[r2SCAN with HSE06 band edges] monoclinic TaInO4, titanium dopant on a tantalum site, at the chemical potential limit most favorable to the defect: formation energy (EF = Eg/2) = 0.29 eV
[r2SCAN meta-GGA] Ti3C (space group Immm): titanium 3d density of states at the Fermi energy per eV per titanium atom = 1.06, carbon 2p density of states at the Fermi energy per eV per carbon atom = 0.10
[r2SCAN meta-GGA] ZnCu2SiS4 (space group Pmn21), -1.5% isotropic strain within the (001) plane: lowest zone-center optical phonon frequency (negative if imaginary) = 65.92 cm⁻¹, mean electronic dielectric constant ε∞ = 6.756, direction-averaged n(0) = 2.599
[r2SCAN meta-GGA] Al2CuPt2FeTi2 (space group P-4m2): NN Ti–Fe separation = 2.62 Å, NN Ti–Pt separation = 2.62 Å, NN Cu–Al separation = 2.64 Å, NN Fe–Al separation = 2.64 Å, NN Pt–Al separation = 2.64 Å
[r2SCAN+rVV10] rhombohedral Ni3Se2 (10-11) deposited on tetragonal Ga2AsP (100) [zincblende (110)] (remark: this method failed a lab check: work of separation): work of separation = 0.78 J/m^2
[r2SCAN meta-GGA] MoRuP (space group Pnma): shear modulus μ = 124 GPa, E = 324 GPa, Poisson's ratio σ = 0.31, volumetric mass density = 9.36 g/cc, bulk modulus = 276 GPa, universal anisotropy index A^U = 0.29
[r2SCAN+rVV10 with HSE06 band edges] Sb2Te2S (space group R-3m), sulfur on the tellurium site, at the chemical potential limit most favorable to the defect: defect formation energy ΔHD,q (q = 0, EF = EV) = 0.27 eV
[r2SCAN meta-GGA] GaZnF6 (space group R-3): B/G = 1.09, speed of sound (longitudinal) = 4.42 km s⁻¹, shear-wave speed cs = 2.84 km s⁻¹, average elastic wave velocity vm = 3.12 km s⁻¹, Debye temp. = 409 K, theoretical minimum κL = 1.1 W m-1 K-1
[DFT-LDA] ordered In0.5Al0.5P (space group I-42d), -1.5% isotropic strain within the (001) plane: lowest zone-center optical phonon frequency (negative if imaginary) = 79.06 cm⁻¹
[r2SCAN and r2SCAN+rVV10] Ag2Ga2TeSe3 (space group C2) (remark: signs depend on the cell's orientation): 32 component of the linear electro-optic tensor r = -4.08 pm/V, 43 component of the linear electro-optic tensor r = -4.00 pm/V, 63 component of the linear electro-optic tensor r = -3.17 pm/V, 52 component of the linear electro-optic tensor r = -3.07 pm/V, 41 component of the linear electro-optic tensor r = -2.83 pm/V, 12 component of the linear electro-optic tensor r = 2.82 pm/V
[r2SCAN meta-GGA] In3LaBa2 (space group Cmmm): Re(ε) at 633 nm = -8.4, imaginary permittivity ε″ at 633 nm = 20
[r2SCAN with HSE06's shift] Hf-La-O glass (cation ratio Hf:La = 64:36) (remark: a learned potential made the glass): calculated E_Tauc = 5.445 eV, refractive index at a wavelength of 633 nm = 2.078
[r2SCAN shifted to the HSE06 gap] NpS2O8 (space group C2/m): refractive index in the long-wavelength limit = 1.84, optical permittivity ε_opt = 3.38, RI at 589 nm = 1.87, Δn (long-wavelength limit) = 0.229, birefringence Δn at 589 nm = 0.256, Abbe number = 32
[r2SCAN meta-GGA] SnAsTe3 (space group P21/m): mean density of states in a window of roughly ±0.2 eV centred on EF = 0.419 states/eV per atom
[r2SCAN meta-GGA] Zn3Ca4Ge (space group R-3m): reflectivity for light of wavelength 450 nm = 54 %, reflectivity for light of wavelength 550 nm = 56 %, reflectivity for light of wavelength 633 nm = 58 %, reflectivity for light of wavelength 650 nm = 58 %
[r2SCAN meta-GGA] Ti8C2N3 (space group C2/m), (001) surface, ending in half a plane of N over 4 Ti: isotropic surface stress f (tensile positive) = 0.6 N/m
[r2SCAN+rVV10] C12H9O3PSe (space group R3c): electron density-of-states effective mass = 6.6 m_e, effective DOS Nc (T = 300 K) = 4.3e+20 cm^-3, CB1–CB2 separation = 0.01 eV, effective mass of a hole (m*h) = 6.3 m_e, hole density-of-states effective mass = 16 m_e, effective density of states in the valence band at 300 K = 1.6e+21 cm^-3
[r2SCAN+rVV10] C16H32N4O8S2 (space group P-1): electron band mass = 38.00 m_e
[HSE06 hybrid DFT] ordered Sr1.5Ca0.5SO (space group P4/mmm): E_form = -2.3 eV atom⁻¹
[r2SCAN meta-GGA] PdCo4Zr (space group F-43m): zirconium 4d density of states at the Fermi energy per eV per zirconium atom = 0.66, cobalt 3d density of states at the Fermi energy per eV per cobalt atom = 1.15, palladium 4d density of states at the Fermi energy per eV per palladium atom = 0.47
[DFT (PBEsol)] AlMn3B4 (space group Pmmm), +1% isotropic strain within the (001) plane: atomic volume = 8 Å3/atom
[r2SCAN meta-GGA] Sr2AgCuO4 (space group P4/mmm), (100) surface, ending in half a plane of SrAg over 2 O: surface formation energy = 1.5 J/m^2
[DFT (PBEsol)] ordered Mg0.25Cd0.75Te (space group P-43m): highest zone-center phonon frequency of the computed cell = 244.5 cm⁻¹, mixing energy relative to CdTe and MgTe in the F-43m structure = 2.335 meV/atom
[r2SCAN meta-GGA] PaRbAs2O6 (space group R-3): principal component of the electric field gradient at the rubidium site = -4.03 ×10²¹ V/m², EFG asymmetry parameter η at the Rb site = 0.00, unsigned quadrupole coupling constant (QCC) of Rb = 13.0 MHz, highest Rb NQR frequency = 6.51 MHz, principal component of the electric field gradient at the protactinium site = 0.81 ×10²¹ V/m², EFG asymmetry parameter η at the Pa site = 0.00
[r2SCAN with HSE06 band edges] luzonite-type InGa3P4 (space group P-43m), P on Ga's site: double acceptor level (−1/−2) above Ev = 2.04 eV, double acceptor level (−1/−2) below Ec = 0.01 eV
[DFT (PBEsol)] GaZnMg(1 1 0) (space group C2/m), film thickness 11.1 Å (remark: doubtful): mean density of states in a window of roughly ±0.2 eV centred on EF = 0.378 states/eV per atom
[r2SCAN+U] IrCo2Sr3O9 (space group C2): distance to the convex hull = 20 meV/atom, volumetric mass density = 6.58 g/cc, E_form (SOC) = -2.000 eV atom⁻¹
[r2SCAN shifted to the HSE06 gap] Eu2SF2 (space group P-3m1): refractive index in the long-wavelength limit = 2.14, optical permittivity ε_opt = 4.59, RI at 589 nm = 2.50, Δn (long-wavelength limit) = 0.002, birefringence Δn at 589 nm = 0.032, energy at which direct absorption first reaches 1 per micrometre = 2.30 eV
[r2SCAN meta-GGA] CdCuCsS2 (space group Cmme), same cell size and shape as CsCuCdSe2: lowest zone-center optical phonon frequency (negative if imaginary) = 13.24 cm⁻¹, mean electronic dielectric constant ε∞ = 4.279, direction-averaged n(0) = 2.068
[r2SCAN meta-GGA] PtBaSi (space group P213): intraband plasma frequency Ωp = 2.5 eV, root-mean-square Fermi velocity = 0.53 ×10⁶ m/s, density of states at the Fermi level for both spins = 0.21 per eV per atom, λ = 0.17, transport EPC parameter = 0.16, λtr-weighted median phonon energy = 13 meV
[r2SCAN+rVV10] SrAs2O4 (space group C2) (remark: elastically unstable): stiffness coefficient c46 = -0.7 GPa
[r2SCAN+rVV10] CuCa2O3 (space group Immm): atomic volume = 12 Å3/atom [measured: volume = 12.56 Å³/atom (diffraction)]